Simulation summary

An In atom occupying a Sn lattice site (InSn) in W₈Sn₅O₂₂ (space group P6₃/m) was studied in the study of a defect (r²SCAN, against HSE06's band edges), where its defect's formation energy in mid-gap, under the growth that favours it equals 0.77 eV. the cubic FeNi₃ (111)/rhombohedral Sb₂TeSe₂ (0001) interface was studied in r²SCAN+rVV10, where its shortest distance across equals 2.61 Å. Within PBEsol+D3, the (100) surface of In4GaAs5 (space group I-4) (9.5 Å film) (remark: doubtful: it includes the strain energy of another functional's geometry) is found to have a surface energy of 0.93 J/m2. cubic BaSnO3 (space group Pm-3m) (on the r2SCAN structure) was studied in HSE06 with spin-orbit coupling, where its computed least direct gap equals 2.89 eV. In the lab, it shows a smallest direct gap of 3.57 eV (cubic perovskite, single crystal, 300 K, STEM-EELS). Within DFT (r2SCAN), Sr₁₆Cu₈O₄₀BC₇ (space group P1) is found to have a states at the Fermi level of 0.058 per eV per atom. InPd₅Sc₃ (space group P6₃/mcm) was studied in DFT (r2SCAN), where its mean Bader charge (Sc) equals 1.64 e, its mean Bader charge (Pd) equals -1.00 e and its mean Bader charge (In) equals 0.10 e. the cubic ZnTe (110)/orthorhombic Sr₃GeO (100) interface was studied in r²SCAN+rVV10, where its work of separation equals 1.22 J/m², its shortest distance across equals 2.27 Å and its interface dipole equals 2.16 eV. RuCa₂F₈ (space group C2/m) was studied in DFT (r2SCAN), where its elastic constant (C46) equals 13.7 GPa.